DFT results

Calculations on a vacancy on the O sublattice (VO) in spurrite (Ca5Si2O8(CO3)) (site 4e at 0.03 0.15 0.62) with r²SCAN with HSE06 band edges (remark: further charges may be stable) yield a no. of unpaired e⁻ (charge +2) of 0.00, a no. of unpaired e⁻ (charge +1) of 1 and a no. of unpaired e⁻ (charge 0) of 0.00.
With r2SCAN meta-GGA, we obtain for LiTl [Cmce] an ωp of 3.28 eV, a r.m.s. Fermi speed of 5.30 ×10⁵ m/s, a ρλ of 26.1 ×10⁻¹⁶ Ω m², a smallest principal plasma frequency of 3.01 eV, a largest principal plasma frequency of 3.61 eV and a resistivity scaling figure of merit ρλ for the best axis of 22.8 ×10⁻¹⁶ Ω m².
Calculations on Th4Ir7Cu [R-3m, no. 166] with r2SCAN meta-GGA yield an incompressibility of 203 GPa.
With r²SCAN+rVV10, we obtain for a (20-1)-oriented surface of Sn2GeF8 [C2/m, no. 12] (top layer F, then F and 2 F) a displacement of surface fluorine atoms away from the middle of the slab of -0.15 angstrom.
Calculations on Ba2Al2Sb3 [C2/m, no. 12] with r²SCAN+rVV10 yield a single-crystal elastic constant C46 of 6.2 GPa.
Calculations on an amorphous solid of 6.2% H, 49.5% N, 44.3% Si by atoms, at 2.8 g/cm³ with r²SCAN+rVV10 (remark: a learned potential made the glass) yield an isotropic pressure of -3.4 GPa.
Calculations on PbHgO [P4/nmm, no. 129] with r²SCAN+rVV10 yield a real permittivity ε′ at 633 nm of 16 and an imaginary part of the relative permittivity at 633 nm of 1.6.
Calculations on CrHP2O7·7H2O [P-1, no. 2] with r²SCAN+U+rVV10 yield a V/N of 8.5 Å³ per atom. In experiments on it, the volume is 8.91 Å³/atom (diffraction).
Calculations on ZrMn4P2 [P42/mnm, no. 136] with r2SCAN meta-GGA yield a computed band-gap energy of 0.00 eV.
Calculations on Y6AuSe2S3 [C2/m, no. 12] with r2SCAN meta-GGA yield a volume-normalized absorption cross section of a small nanosphere in water (400–700 nm) of 38 μm²/μm³ and a volume-normalized absorption cross section of a small nanosphere in water (700–1350 nm) of 6.6 μm²/μm³.
With r²SCAN+rVV10, we obtain for CaC2O4N4H6 [P21/c, no. 14] an energy above the hull (EAH) of 138 meV per atom, a cohesion energy of 4.58 eV per atom and a density of 1.97 g cm⁻³.
Calculations on BaBiPuO6 [P-31c, no. 163] with r2SCAN meta-GGA yield an effective mass of holes in the a–b plane of 3.2 m₀ and a hole mass parallel to the c-axis of 4.9 m₀.
With r2SCAN meta-GGA, we obtain for Mg2HgAs2 [I41/acd, no. 142] a shear modulus of 21 GPa and a Young's modulus (Y) of 56 GPa.
With r2SCAN meta-GGA, we obtain for a (100)-oriented surface of Sc3OsC4 [Immm, no. 71] a surface energy of 2.31 J/m2.
With r²SCAN + SOC, we obtain for p-type conduction in RhSnS [P21/c, no. 14] (remark: The undoped crystal's own electrons and holes change the coefficient by 10 μV/K or more up to 10¹⁸ per cm³ at 300 K, up to 10¹⁹ at 600 K and up to 10²⁰ at 900 K, and the second set's often at heavier doping and lower temperature too. Those values hang on the gap, and on giving electrons and holes the same relaxation time. r2SCAN usually makes a gap too narrow. HSE06 gives these bands a gap of 0.53 eV) a Seebeck coefficient α for a doping density of 1e+18/cm³ at 900 K of 137 uV/K, a Seebeck coefficient α for a doping density of 1e+19/cm³ at 900 K of 148 uV/K, a Seebeck coefficient α for a doping density of 1e+20/cm³ at 900 K of 200 uV/K and a Seebeck coefficient α for a doping density of 1e+21/cm³ at 900 K of 113 uV/K.
With r2SCAN meta-GGA, we obtain for Ca2La7 [P-31m, no. 162] a V/N of 40.0 Å³ per atom.
With r²SCAN+rVV10, we obtain for HfTiTe4 [P2/m, no. 10] a single-crystal elastic constant C46 of -5.1 GPa.
Calculations on WMoS4 [Pmma] with HSE06+D3 yield an energy per atom referenced to the P-6m2-ordered phase with 0% unlike pairs of -3.355 meV per atom.
With r2SCAN meta-GGA, we obtain for Nb2CoSi2 [C2/m, no. 12] a Vzz at the Co nucleus of 3.87 ×10²¹ V/m², an asymmetry parameter of the electric field gradient at Co of 0.37, a Co NQCC (absolute value) of 39.3 MHz and a position of the highest-frequency peak in the cobalt NQR spectrum of 8.30 MHz.
Calculations on SnBr2I2 [C2/c] (at 4.5 GPa) with revPBE0 yield a computed minimum vertical band gap of 3.371 eV.
With r2SCAN meta-GGA, we obtain for Pd2Pt4In2B [I4/mmm, no. 139] a NN Pt–B separation of 2.08 angstrom, a NN Pd–B separation of 2.14 angstrom and a NN Pd–In separation of 2.87 angstrom.
With r2SCAN meta-GGA, we obtain for DyCrB4 [Pbam, no. 55] a single-crystal elastic constant C44 of 216 GPa, a single-crystal elastic constant C55 of 214 GPa and a single-crystal elastic constant C66 of 237 GPa.
With HSE06 hybrid DFT, we obtain for a (100)-oriented surface of Sn3Ge5C2 [Imm2, no. 44] (7.7 Å film) (remark: doubtful: it includes the strain energy of another functional's geometry) a surface energy of 0.70 J/m2.
With r2SCAN meta-GGA, we obtain for Rb3Bi2PaO9 [P-3m1] an energy above the hull (EAH) of 30 meV per atom, a cohesion energy of 4.53 eV per atom, a density of 7.46 g cm⁻³ and a spin-orbit-corrected formation energy per atom of -1.890 eV per atom.
Calculations on rhodium(V) fluoride [C2/c, no. 15] with r²SCAN+rVV10 yield a Pugh's ratio B/G of 1.51, a vl of 3.37 km s⁻¹, a shear sound velocity of 2.00 km s⁻¹, a Debye velocity of 2.21 km s⁻¹, a ΘD of 285 K and a κ_min of 0.77 W/(m·K).
Calculations on FeRh2Se4 [C2/m, no. 12] with r2SCAN meta-GGA yield a single-crystal elastic constant C46 of 3.7 GPa.
Calculations on Hf2ZrAl2 [P4/mbm, no. 127] with r2SCAN meta-GGA yield an ωp of 4.42 eV, a r.m.s. Fermi speed of 3.91 ×10⁵ m/s, a ρλ of 10.7 ×10⁻¹⁶ Ω m², a smallest principal plasma frequency of 2.97 eV, a largest principal plasma frequency of 6.40 eV and a resistivity scaling figure of merit ρλ for the best axis of 5.66 ×10⁻¹⁶ Ω m².
Calculations on C22H40N2O4 [P-1, no. 2] with r²SCAN+rVV10 yield an average net Bader charge per C atom of 0.27 e, an average net Bader charge per H atom of 0.04 e, an average net Bader charge per O atom of -1.25 e and an average net Bader charge per N atom of -1.31 e.
With r2SCAN meta-GGA, we obtain for SrMg2Cu2Ge2 [R-3m, no. 166] a Vzz at the Ge nucleus of 2.13 ×10²¹ V/m², an asymmetry parameter of the electric field gradient at Ge of 0.00, a Ge NQCC (absolute value) of 10.1 MHz and a position of the highest-frequency peak in the germanium NQR spectrum of 1.68 MHz.
With r²SCAN+rVV10, we obtain for Na4Bi3VSe8 [R-3m, no. 166] an energy above the hull (EAH) of 30 meV per atom, a cohesion energy of 3.32 eV per atom, a density of 5.79 g cm⁻³ and a spin-orbit-corrected formation energy per atom of -0.844 eV per atom.
With r2SCAN meta-GGA, we obtain for Cu3Au-type HfPt3 a L* value of 79, a CIE 1976 a* coordinate of 8, a CIELAB b* of -2 and a chroma (C*ab) of 9.
With r2SCAN meta-GGA, we obtain for a (001)-oriented surface of dilithium oxide [P42/mnm, no. 136] (4.6 Å film) a surface IP of 4.83 eV.